Computed values

| compound | space group | case | functional | remark | result | measured |
|---|---|---|---|---|---|---|
| S8V5 | C2/m, no. 12 | biaxial ε_∥ = +0.5%, (100) plane | PBEsol+DMFT | - | Sommerfeld coefficient 70.41 mJ/(mol K²) | - |
| CaYAuSi3 | Fmmm | - | DFT (r2SCAN) | - | energy above the hull (EAH) 26 meV/atom; atomisation energy per atom 4.68 eV per atom; total density of states (TDOS) at E_F 0.37 per eV per atom; Sommerfeld constant without mass enhancement 5.28 mJ/(mol K²); ρ 5.54 g/cm^3; E_form (SOC) -0.757 eV per atom | - |
| In2Ir | Fm-3m, no. 225 | - | DFT-PBEsol | - | lowest q = 0 optical phonon frequency ν_opt (minus sign if imaginary) 146.8 cm⁻¹; isotropically averaged linear thermal expansion coefficient (TEC) at 300 K 9.396 ×10⁻⁶ K⁻¹; Gruneisen gamma at 300 K 1.779; constant-pressure heat capacity (Cp) at 300 K 74.73 J/(mol K); entropy at 298.15 K 123.84 J/(mol K) | - |
| Na4FePtO6 | C2 | - | r2SCAN+U | - | energy above the hull (EAH) 16 meV/atom; total density of states (TDOS) at E_F 0.49 per eV per atom; Sommerfeld constant without mass enhancement 14.0 mJ/(mol K²); ρ 5.49 g/cm^3; E_form (SOC) -1.531 eV per atom | - |
| Cr4TaTi | F-43m, no. 216 | - | PBEsol+DMFT | - | Sommerfeld coefficient 10.296 mJ/(mol K²) | - |
| NbSi2C3 | P3m1 | - | PBEsol+DMFT | - | Sommerfeld coefficient 9.942 mJ/(mol K²) | - |
| PdPt2Si | Cmcm, no. 63 | - | DFT (r2SCAN) | - | energy above the hull (EAH) 29 meV/atom; atomisation energy per atom 5.61 eV per atom; total density of states (TDOS) at E_F 0.41 per eV per atom; Sommerfeld constant without mass enhancement 3.88 mJ/(mol K²); ρ 14.74 g/cm^3; E_form (SOC) -0.551 eV per atom | - |
| Mn2Ni3O24P6V | R3, no. 146 | - | r2SCAN+U | - | energy above the hull (EAH) 123 meV/atom; total density of states (TDOS) at E_F 0.27 per eV per atom; Sommerfeld constant without mass enhancement 22.7 mJ/(mol K²); ρ 3.53 g/cm^3 | - |
| γ-Ca2O4Si | Pnma, no. 62 | - | first-order quasi-harmonic phonons in HSE06 (with r2SCAN's k-mesh correction) | - | average linear thermal expansion coefficient at 300 K (HSE06) 8.7 ×10⁻⁶ K⁻¹; HSE06 mean CLTE, 300 K to 1000 K 10.2 ×10⁻⁶ K⁻¹; Grüneisen γ (300 K, HSE06) 1.11; HSE06 thermal pressure coefficient at 300 K 2.39 MPa/K; HSE06 bulk modulus (Reuss average) at 300 K 89.8 GPa; specific heat at constant pressure at 300 K calculated with HSE06 126.7 J/(mol K) | heat capacity 126.8 J/(mol K) (γ, 298.15 K); Ca2O4Si (P21/c): bulk modulus 103 GPa (powder); Ca2O4Si (β, P21/c): linear thermal expansion coefficient 14.36 10⁻⁶/K (298 to 1273 K) |
| CoSi2Y | P21/m, no. 11 | - | DFT (r2SCAN) | - | energy above the hull (EAH) 0.0 meV/atom; atomisation energy per atom 5.30 eV per atom; total density of states (TDOS) at E_F 0.37 per eV per atom; Sommerfeld constant without mass enhancement 3.44 mJ/(mol K²); ρ 5.25 g/cm^3 | - |
| Pt3AuBe2 | P4/mmm | - | DFT (r2SCAN) | - | energy above the hull (EAH) 12 meV/atom; atomisation energy per atom 5.24 eV per atom; total density of states (TDOS) at E_F 0.25 per eV per atom; Sommerfeld constant without mass enhancement 3.60 mJ/(mol K²); ρ 17.01 g/cm^3; E_form (SOC) -0.537 eV per atom | - |
| Al5Au3La2 | Ibam, no. 72 | - | DFT (r2SCAN) | - | energy above the hull (EAH) 0.0 meV/atom; atomisation energy per atom 4.39 eV per atom; total density of states (TDOS) at E_F 0.44 per eV per atom; Sommerfeld constant without mass enhancement 10.4 mJ/(mol K²); ρ 8.03 g/cm^3; E_form (SOC) -0.809 eV per atom | - |
| BaCu3O5Sb | P2221, no. 17 | - | PET-MAD, harmonic, on a structure that the potential relaxed and DFT didn't | - | MLIP ratio of the top to the bottom of the first phonon gap (1 if gapless) 1.09; ZPE (MLIP) 55.3 meV/atom; vibrational entropy at 298 K from a machine-learning potential 267 J/(mol K) | - |
| PtRuTa2 | Cmmm, no. 65 | ε_[001] = +1.6%, uniaxial | PBEsol+DMFT | - | Sommerfeld coefficient 5.076 mJ/(mol K²) | - |
| Mn2S4Zr | P4122, no. 91 | - | DFT (r2SCAN) | - | vibrational entropy at 50 K 21.0 J/(mol K); vibrational entropy at 100 K 67.9 J/(mol K); vibrational entropy at 200 K 153.3 J/(mol K); vibrational entropy at 298 K 214.9 J/(mol K); vibrational entropy at 600 K 331.1 J/(mol K); vibrational entropy at 1000 K 419.3 J/(mol K) | - |
| amorphous Hf40Si37Al23 oxide | - | - | r2SCAN+rVV10 | a learned potential made the glass | lattice vibrational entropy at 300 K 2.00 k_B per atom; vibrational zero-point energy 86.3 meV/atom | - |
| BaNiAlSi2 | R-3m | - | PET-MAD, harmonic, on a structure that the potential relaxed and DFT didn't | - | MLIP ratio of the top to the bottom of the first phonon gap (1 if gapless) 1; ZPE (MLIP) 41.2 meV/atom; vibrational entropy at 298 K from a machine-learning potential 139.0 J/(mol K) | - |
| GeSiTe3 | P-31m | - | r2SCAN+rVV10 | - | isochoric molar heat capacity at 50 K 59.0 J/(mol K); isochoric molar heat capacity at 100 K 90.5 J/(mol K); isochoric molar heat capacity at 200 K 111.0 J/(mol K); isochoric molar heat capacity at 298 K 117.5 J/(mol K); isochoric molar heat capacity at 600 K 123.0 J/(mol K); isochoric molar heat capacity at 1000 K 124.0 J/(mol K) | - |
| AgCaTl | P-6m2, no. 187 | - | DFT (r2SCAN) | - | energy above the hull (EAH) 3 meV/atom; atomisation energy per atom 2.70 eV per atom; total density of states (TDOS) at E_F 0.45 per eV per atom; Sommerfeld constant without mass enhancement 3.21 mJ/(mol K²); ρ 7.78 g/cm^3; E_form (SOC) -0.385 eV per atom | - |
| BiOY | P4/nmm, no. 129 | - | PET-MAD, harmonic, at constant volume, on a structure that the potential relaxed and DFT didn't | - | harmonic heat capacity at 298 K by a learned potential 67.5 J/(mol K) | - |
| GaW3 | Pm-3n, no. 223 | - | PET-OMAD-S (machine-learned potential) | - | lowest q = 0 optical phonon frequency ν_opt (minus sign if imaginary) 105.9 cm⁻¹; isotropically averaged linear thermal expansion coefficient (TEC) at 300 K 6.870 ×10⁻⁶ K⁻¹; Gruneisen gamma at 300 K 2.003; constant-pressure heat capacity (Cp) at 300 K 95.96 J/(mol K); entropy at 298.15 K 137.72 J/(mol K) | - |
| Co5CuHf6 | Immm, no. 71 | - | DFT (r2SCAN) | - | energy above the hull (EAH) 22 meV/atom; atomisation energy per atom 5.83 eV per atom; total density of states (TDOS) at E_F 0.40 per eV per atom; Sommerfeld constant without mass enhancement 11.4 mJ/(mol K²); ρ 12.31 g/cm^3; E_form (SOC) -0.360 eV per atom | - |
| La9Mg2Y | P4/mmm, no. 123 | - | DFT (r2SCAN) | - | energy above the hull (EAH) 39 meV/atom; atomisation energy per atom 3.59 eV per atom; total density of states (TDOS) at E_F 1.17 per eV per atom; Sommerfeld constant without mass enhancement 33.1 mJ/(mol K²); ρ 5.48 g/cm^3 | - |
| Ni2PdSi2 | P4/mbm, no. 127 | - | PBEsol+DMFT | - | Sommerfeld coefficient 2.045 mJ/(mol K²) | - |